r2SCAN+rVV10 gives K3OCl in Pnma, orthorhombic a ΔHf of -1.62 eV/atom.
optB88-vdW predicts that WV2 in Fd-3m has a D(E) averaged from about 0.2 eV below to about 0.2 eV above EF of 0.564 states/eV per atom.
LDA predicts that Be in P63/mmc, hexagonal (+1.2% uniaxial strain along [0001]) has a ρλ along the c-axis of 26.97 10⁻¹⁶ Ω m².
r2SCAN+rVV10 predicts that LiAuO2 in C2/m has a mass per unit volume of 8.89 g/cc and an atomization energy per atom of 3.75 eV/atom.
PBEsol predicts that HfSiC2 in P3m1, trigonal (-0.8% uniaxial strain along [1-100]) (remark: doubtful) has a harmonic average of the effective mass of holes over crystal directions of 0.828 m_0.
GW (G₀W₀@PBE) predicts that HfPtSi in F-43m (-1.2% biaxial strain in the (001) plane) has a computed lowest direct band-gap energy E_dir of 2.711 eV.
r2SCAN predicts that TaNi4 in I4/m has a transport spin polarisation Pt (negative for minority spin) of 19 %, a smallest unscreened plasma frequency for any polarisation direction of 2.79 eV, a highest Drude plasma frequency along any direction of 3.27 eV, a resistivity scaling figure of merit ρ0 × λ of 11.7 10⁻¹⁶ Ω m², a (ρλ)_min (best transport axis) of 8.8 10⁻¹⁶ Ω m² and a ρ0λ along the worst transport axis of 13.9 10⁻¹⁶ Ω m².
r2SCAN+rVV10 gives Nb2Ta3S2 in I4/mmm, tetragonal a mass per unit volume of 11.02 g/cc, a formation energy with respect to competing phases of -9 meV atom⁻¹, an atomization energy per atom of 7.08 eV/atom and a DOS(EF) of 0.42 per eV per atom.
r2SCAN+D3(BJ)-ATM predicts that spinel CdY2S4 in Fd-3m, cubic (at 1.5 GPa) has a harmonic average of the effective mass of holes over crystal directions of 0.557 m_0.
Boltzmann equation in PET-MAD, on a structure that the potential relaxed and DFT didn't predicts that RhAlB2O6 in R-3, rhombohedral (temperature: 300) has a relative coherence contribution to the lattice thermal conductivity at 300 K (BTE, machine-learned potential) of 1 %, a MLIP-BTE ratio of four-phonon to total scattering for heat-conducting modes at T = 300 K of 2 % and a phonon MFP at 50% of cumulative κL at 300 K from the Boltzmann transport equation with an MLIP of 95.8 nm.
r2SCAN gives InIr3NpY in P-3m1, trigonal a mass per unit volume of 14.72 g/cc, an atomization energy per atom of 6.07 eV/atom and a DOS(EF) of 0.542 per eV per atom.
r2SCAN gives GdIr2Si2 in I4/mmm a mass per unit volume of 11.99 g/cc, a formation energy with respect to competing phases of -116 meV atom⁻¹, an atomization energy per atom of 6.67 eV/atom and a DOS(EF) of 0.25 per eV per atom.
PBEsol predicts that cuprite (Cu2O) (at 10 GPa) (remark: doubtful) has an orientationally averaged electronic relative permittivity εr,∞ of 11.13 and an orientationally averaged refractive index in the long-wavelength limit of 3.336. In experiments on Cu2O (Pn-3m) at ambient pressure, the electronic permittivity is 6.46 and the refractive index is 2.94 (at 632.8 nm).
VASP (PBEsol with hybrid band edges) predicts that 50% WSe2-alloyed WS2:Nb (N_Nb = 10^19.8 cm⁻³, T_growth = 600 °C, anion share = 0.7) has a log10 of the p-type carrier density in 1/cm³ of 18.82 and a thermodynamic supersaturation of -0.231 eV.
PBEsol predicts that AgZnSb in F-43m, cubic has a bulk modulus of 77 GPa.
r2SCAN gives Nb2TiCN2 in I4/mmm, tetragonal a ΔHf of -1.21 eV/atom.
MS2 gives WNbTaC3 in I4mm, tetragonal (remark: doubtful: it includes the strain energy of another functional's geometry) a ΔHf of -0.26 eV/atom.
PBE predicts that Ir2Ta3YB4 in Pmmm, orthorhombic has a magnetic moment of 0.00 Bohr magnetons per atom.
PBEsol predicts that tetragonal TlInSe2 in I4/mcm has an atomic volume of 27.2 Å^3/atom. In experiments on TlInSe2 (I4/mcm), the volume is 27.77 Å³/atom (diffraction).
PBEsol gives AlGa2NAs2 in I-4m2, tetragonal an a-axis lattice constant of 3.744 angstrom, a c of 15.76 angstrom, a mass per unit volume of 4.966 g/cc, an avg. NN distance rNN of 2.247 angstrom, a shortest center-to-vertex distance in the Al coordination polyhedron of 2.399 angstrom and a maximum distance from Al to its first-shell neighbors of 2.399 angstrom.
PET-OMAD-S (machine-learned potential) predicts that Mo2TiNb in Cmmm, orthorhombic has a G_Hill of 48.18 GPa, a Young's modulus (Voigt–Reuss–Hill average) of 133.0 GPa, a Poisson's ratio (Voigt–Reuss–Hill average) of 0.380, a vL (polycrystal) of 5.345 km s⁻¹, a shear sound speed (polycrystalline) of 2.351 km s⁻¹ and a Debye temperature (elastic) of 314.6 K.
PBEsol predicts that rock-salt MgS in Fm-3m (at 10 GPa) (remark: without LO-TO splitting) has a highest Γ-point phonon frequency of 315 1/cm. Measurements on MgS (Fm-3m) at ambient pressure find a highest zone-centre phonon of 240 cm⁻¹ (infrared spectroscopy).
PBE predicts that LiNbO3-type TiNiO3 (+1% biaxial strain in the (0001) plane) has a largest single-site spin moment (m_max) of 1.440 μB, a strain-induced change in total energy of 1.677 meV atom⁻¹ and an average in-plane stress (σxx + σyy)/2 (tensile > 0) of 2.871 GPa. Measurements on unstrained TiNiO3 (trigonal, R-3) find an ordered moment of 2.2 μB (for Ni, 4.2 K).
PBEsol gives MgCN2 in R-3m, rhombohedral a lowest zone-center optical phonon frequency (negative if imaginary) of 257.0 1/cm.